Calculated properties

- Sr3Co2TaO9 (space group C2): r²SCAN+U (remark: without LO-TO splitting) highest optical phonon frequency at Γ 848 1/cm
- MgNbCu4 (space group F-43m): PBEsol (remark: without LO-TO splitting) highest optical phonon frequency at Γ 343 1/cm
- Bi3Cu2Sb3O14 (space group R-3m): r2SCAN (remark: has imaginary modes; without LO-TO splitting) highest optical phonon frequency at Γ 782 1/cm
- ScInS2 (space group P63/mmc): r2SCAN (remark: without LO-TO splitting) highest optical phonon frequency at Γ 367 1/cm
- YBiV2O8 (space group I-4m2): r2SCAN (remark: without LO-TO splitting) highest optical phonon frequency at Γ 893 1/cm
- orthorhombic AlIn2BN4 (space group Amm2): PBEsol (remark: without LO-TO splitting) highest optical phonon frequency at Γ 794 1/cm
- hexagonal intermetallic Y3Pt2Ag3 (space group P-62m): SevenNet-0 (machine-learned potential) (remark: without LO-TO splitting) highest optical phonon frequency at Γ 162 1/cm
- monoclinic tetraarsenic pentasulfide (space group P2_1): rVV10 (remark: without LO-TO splitting) highest optical phonon frequency at Γ 359 1/cm
- trigonal calcium zinc sulfide Ca2ZnS3 (space group P-3m1): PBEsol (remark: without LO-TO splitting) highest optical phonon frequency at Γ 326 1/cm
- monoclinic ZrHfSi4C6 (space group Cm): PBEsol (remark: without LO-TO splitting) highest optical phonon frequency at Γ 790 1/cm
- hexagonal intermetallic TaNi5 (space group P-62m), -3% [0001] uniaxial strain: PBEsol (remark: without LO-TO splitting) highest optical phonon frequency at Γ 330 1/cm
- rhombohedral magnesium mercury zinc sulfide MgHgZn2S4 (space group R3m), (0001)-plane biaxial strain: +2.4%, cell clamped out of plane: HSE06 (remark: without LO-TO splitting) highest optical phonon frequency at Γ 361 1/cm
- rhombohedral strontium iron scandium oxide Sr3FeScO6 (space group R-3c): r²SCAN+U (remark: without LO-TO splitting) highest optical phonon frequency at Γ 612 1/cm
- tetragonal strontium calcium bismuth sulfide Sr2Ca2Bi2S (space group I4/mmm): r²SCAN+rVV10 (remark: without LO-TO splitting) highest optical phonon frequency at Γ 403 1/cm
- YScB4 (space group P6/mmm): PBEsol (remark: without LO-TO splitting) highest optical phonon frequency at Γ 725 1/cm
- Hg2InAlCl4 (space group Cm): r2SCAN (remark: without LO-TO splitting) highest optical phonon frequency at Γ 498 1/cm
- tetragonal intermetallic ZrHfZn (space group I4mm): LDA (remark: without LO-TO splitting) highest optical phonon frequency at Γ 192 1/cm
- tetragonal CdAg2GeTe4 (space group I-42m): PBEsol (remark: without LO-TO splitting) highest optical phonon frequency at Γ 217 1/cm
- tetragonal lanthanum copper oxide LaCu2O4 (space group I4_1/a): r2SCAN (remark: without LO-TO splitting) highest optical phonon frequency at Γ 620 1/cm
- tetragonal Cd2AsI (space group I-42d), at 3 GPa: optB88-vdW (remark: without LO-TO splitting) highest optical phonon frequency at Γ 255 1/cm
- rhombohedral barium bismuth telluride BaBi2Te4 (space group R-3m): r²SCAN+rVV10 (remark: without LO-TO splitting) highest optical phonon frequency at Γ 142 1/cm
- LaScIn2N4 (space group Cmmm): PET-OMat-S (machine-learned potential) (remark: without LO-TO splitting) highest optical phonon frequency at Γ 579 1/cm
- Al2SeS (space group P3m1), on the lattice of Ga2SeS: r²SCAN+D3(BJ) (remark: without LO-TO splitting) highest optical phonon frequency at Γ 482 1/cm
- tetragonal intermetallic FeIr2Rh (space group I-4m2): HSE06 (remark: without LO-TO splitting) highest optical phonon frequency at Γ 221 1/cm
- CrSiTe3 (space group R-3): r²SCAN+rVV10 (remark: without LO-TO splitting) highest optical phonon frequency at Γ 515 1/cm; vs measured: highest zone-centre phonon = 518 cm⁻¹ (at a low temperature, by Raman spectroscopy, on a single crystal)
- ZrTe (space group P-6m2), +1.5% uniaxial strain along [11-20]: r2SCAN (remark: without LO-TO splitting) highest optical phonon frequency at Γ 203 1/cm
- monoclinic Cd5S2SeTe2 (space group C2/m): MACE-MPA-0 (machine-learned potential) (remark: without LO-TO splitting) highest optical phonon frequency at Γ 203 1/cm
- Co3PtN (space group Pm-3m): PBEsol (remark: without LO-TO splitting) highest optical phonon frequency at Γ 572 1/cm
- tetragonal cadmium mercury zinc sulfide CdHgZn2S4 (space group I-42m): MACE-MPA-0 (machine-learned potential) (remark: without LO-TO splitting) highest optical phonon frequency at Γ 285 1/cm
- ceria (CeO2) (space group Fm-3m), -3% biaxial strain in the (110) plane: r2SCAN (remark: without LO-TO splitting) highest optical phonon frequency at Γ 490 1/cm; vs measured: unstrained CeO2 (cubic fluorite, Fm-3m): highest zone-centre phonon = 464 cm⁻¹ (ceramic, 300 K, Raman scattering)
- AgAuCuSbTe4 (space group P222), on the lattice of AgAuCuVTe4: PBEsol (remark: without LO-TO splitting) highest optical phonon frequency at Γ 145 1/cm
- trigonal magnesium vanadium oxide Mg4V2O9 (space group P-3c1): r2SCAN (remark: without LO-TO splitting) highest optical phonon frequency at Γ 808 1/cm